First-principles data

TiMoN (space group P3m1) was studied in RPBE (remark: doubtful: it includes the strain energy of another functional's geometry), where its energy of formation equals -0.86 eV per atom.
Within BEEF-vdW, anti-K2NiF4-type Ca4Sb2O is found to have an energy of formation of -1.66 eV per atom.
δ-WC was studied in r²SCAN, where its resistivity times mean free path, ρλ (along c) equals 31.91 10⁻¹⁶ Ω m².
Within PET-MAD-S 1.6 (machine-learned potential), ordered MoSb0.5P0.5 (space group P-6m2) is found to have an energy of formation of -0.22 eV per atom.
NaRh4As3 (space group P4/mmm) was studied in r²SCAN, where its net moment equals 0.00 μB per atom.
ZrTaGe2 (space group P4/mmm) was studied in r²SCAN, where its elastic Debye temperature equals 336.3 K.
Within r2SCAN+U, Na3Sr2Bi5Ni2O18 (space group Cm) is found to have a density of 6.45 g/cm³, an energy above competing phases of 45 meV/atom and a states at Fermi level of 0.11 per eV per atom.
RbGd2MnO5 (space group P4/mbm) was studied in PBE, where its density equals 6.93 g/cm³, its energy above competing phases equals 66 meV/atom and its cohesive energy equals 5.63 eV/atom.
Tb2ThNi2 (space group C2/m) was studied in r²SCAN, where its volume equals 22.6 Å³ per atom.
Within r2SCAN+U, AgMn2O4 (space group P2/m) (remark: the magnetic order is undecided) is found to have a net moment of 1.00 μB per atom.
AlB2-type TiB2 (space group P6/mmm) was studied in PBE, where its volume equals 8.6 Å³ per atom. In the lab, it shows a volume of 8.59 Å³/atom (diffraction).
Within PET-OMAD-S (machine-learned potential), Ba2SrAl3Ge3H3 (space group R3) is found to have a transverse speed of sound in a polycrystal of 2.774 km/s and an elastic Debye temperature of 335.5 K.
Within LDA, a sheet of GeH (space group P-3m1) (2-layer slab) is found to have a cleavage energy of 0.16 J/m².
Tl2CdSnSe4 (space group I-42m) was studied in r2SCAN+rVV10, where its volume equals 27.9 Å³ per atom.
Within r²SCAN, Cd5ZnSSe5 (space group Cm) (+2.4% uniaxial strain along [010], other dimensions held) is found to have a mean distance to the nearest neighbour of 2.570 Å, a shortest distance from Zn to its first shell of neighbours of 2.465 Å and a longest distance from Zn to its first shell of neighbours of 2.554 Å.
Cs2Pt (space group P63/mmc) was studied in PBE, where its density equals 6.33 g/cm³ and its cohesive energy equals 2.31 eV/atom.
Ti2H (space group Pmmm) was studied in r²SCAN, where its energy of formation equals -0.21 eV per atom.
Within SCAN, fcc Ir (space group Fm-3m) is found to have a density of states within about 0.4 eV of the Fermi level of 0.785 states/eV per atom.
Within PBEsol, HfTi2NbN4 (space group P-6m2) (remark: without LO-TO splitting) is found to have a top optical phonon of 689 cm⁻¹.
Tl4HgSeS2 (space group Ibam) was studied in r2SCAN+rVV10, where its shear modulus equals 9 GPa and its Young's modulus equals 25 GPa.
MgNi2Sn (space group Fm-3m) was studied in PBEsol with the coupling to phonons, where its Sommerfeld coefficient γ equals 5.98 mJ/(mol K²).
Within PBEsol, BaRhSn2Sb (space group I4mm) is found to have a net moment of 0.00 μB per atom.
Li5Al6H2F2 (space group P-3m1) was studied in r2SCAN+rVV10, where its net moment equals 0.00 μB per atom.
BaHgO2 (space group R-3m) (-0.5% biaxial strain parallel to (0001)) was studied in PBEsol, where its computed band gap equals 2.44 eV.